Computed values

Calculations on face-centered cubic Ru with PBEsol+DMFT yield a largest lasting moment of a d shell in the paramagnet of 0.123 μB, a largest instantaneous moment of a d shell of 1.596 μB and a mass enhancement of the quasiparticles of 1.221. In experiments on BiTe (P-3m1), the highest zone-centre phonon is 128 cm⁻¹ (film, Raman at room temperature). With LDA, we obtain for BiTe in Fm-3m (remark: without LO-TO splitting) a top optical phonon of 105 cm-1.